{"compound": "Cu3Au-type HfPt3", "method": "r²SCAN", "shear modulus [GPa]": 119, "Young's modulus [GPa]": 309}
{"compound": "MgZn5S5Se", "space_group": "P3m1, No. 156", "method": "r²SCAN", "electron effective mass [electron masses]": 0.19}
{"compound": "SrBi2SnO6", "space_group": "R3, No. 146", "method": "r²SCAN", "remark": "elastically unstable", "elastic constant (C15) [GPa]": -24.9}
{"compound": "LiPa2TaO8", "space_group": "Cmmm, No. 65", "method": "r2SCAN + spin-orbit coupling", "valence spin splitting [meV]": 0.00, "valence spin splitting coefficient α [eV Å]": 0.00, "conduction spin splitting [meV]": 0.00, "conduction spin splitting coefficient α [eV Å]": 0.00}
{"compound": "Cu2NiTaO6", "space_group": "P1, No. 1", "method": "r2SCAN+U", "quadrupole coupling size (Ta) [MHz]": 1134, "highest NQR line (Ta) [MHz]": 239}
{"compound": "RbKSnSe2S", "space_group": "P-1, No. 2", "method": "HSE06", "calculated band gap [eV]": 2.90}
{"compound": "CaMnCoGe2", "space_group": "I-4m2, No. 119", "method": "r²SCAN", "shear modulus [GPa]": 54.6, "Young's modulus [GPa]": 132, "Poisson ratio": 0.21, "density [g/cm³]": 5.74, "hydrostatic bulk modulus [GPa]": 74.4, "universal anisotropy index": 0.13}
{"compound": "Na3HoSi2O7", "space_group": "P63/m, No. 176", "method": "r²SCAN", "electron mass (in the ab plane) [m_e]": 0.53, "electron mass (along c) [m_e]": 0.51}
{"compound": "La5PtAu2", "space_group": "Pbam", "method": "r²SCAN", "nearest neighbours (La–Pt) [Å]": 2.83, "nearest neighbours (La–Au) [Å]": 3.15}
{"compound": "Zr4PtGa3", "space_group": "Pmm2, No. 25", "method": "r²SCAN", "unscreened plasma energy of free electrons [eV]": 3.04, "least unscreened plasma energy over polarisations [eV]": 1.85, "lowest plasmon [eV]": 15.66, "plasmonic quality −ε1/ε2 at 633 nm": 0.07, "sunlight absorbed by an opaque piece [%]": 44, "daylight through a 10 nm film [%]": 30}
{"compound": "RbNa2UBr6", "space_group": "R3, No. 146", "method": "r2SCAN+U", "electron mass (along c) [m_e]": 28}
{"compound": "Fe3Al2Si3", "space_group": "P-1, No. 2", "system": "In_Si, site multiplicity 2, Wyckoff letter i, coordinates 0.46, 0.59, 0.65", "method": "r2SCAN with HSE06 band edges", "remark": "further charges may be stable", "zero phonon line (hole capture at charge -2) [eV]": 0.61, "relaxation energy (hole capture at charge -2) [eV]": 0.11, "mean phonon energy (hole capture at charge -2) [meV]": 42, "lower bound on the Huang Rhys factor (hole capture at charge -2)": 2.7, "classical barrier to nonradiative capture (hole capture at charge -2) [eV]": 0.55, "emission peak if radiative (hole capture at charge -2) [eV]": 0.50}
{"compound": "Gd3SbO3", "space_group": "C2/m", "method": "r²SCAN", "highest phonon frequency [cm-1]": 562, "highest longitudinal phonon frequency at gamma [cm-1]": 547, "mean phonon frequency [cm-1]": 225, "Debye temperature of the mean phonon frequency [K]": 431, "widest phonon gap [cm-1]": 16, "zero point energy [meV/atom]": 41.8}
{"compound": "Ba4Bi3MnO12", "space_group": "Im-3m, No. 229", "method": "r²SCAN", "electrons per atom (filled shells, Ba 5p)": 5.9, "band centre from the Fermi level (filled shells, Ba 5p) [eV]": -11.99, "electrons per atom (filled shells, Bi 6s)": 1.3, "band centre from the Fermi level (filled shells, Bi 6s) [eV]": -8.82, "electrons per atom (filled shells, Bi 6p)": 1.2, "band centre from the Fermi level (filled shells, Bi 6p) [eV]": -5.18}
{"compound": "lanthanum metal", "space_group": "P4132, No. 213", "method": "r2SCAN+rVV10", "volume [Å³ per atom]": 36.3, "observed": "La (Fm-3m): volume = 37.13 Å³/atom (diffraction)"}
{"compound": "MgHgIn2", "space_group": "P4/mmm", "method": "G0W0 from r2SCAN", "lifetime of electrons at 2 eV by G0W0 [fs]": 12.5, "inelastic mean free path of electrons at 2 eV by G0W0 [nm]": 17.6, "inelastic mean free path of electrons at 5 eV by G0W0 [nm]": 3.6, "lifetime of holes at 2 eV by G0W0 [fs]": 9.4, "inelastic mean free path of holes at 2 eV by G0W0 [nm]": 12.2}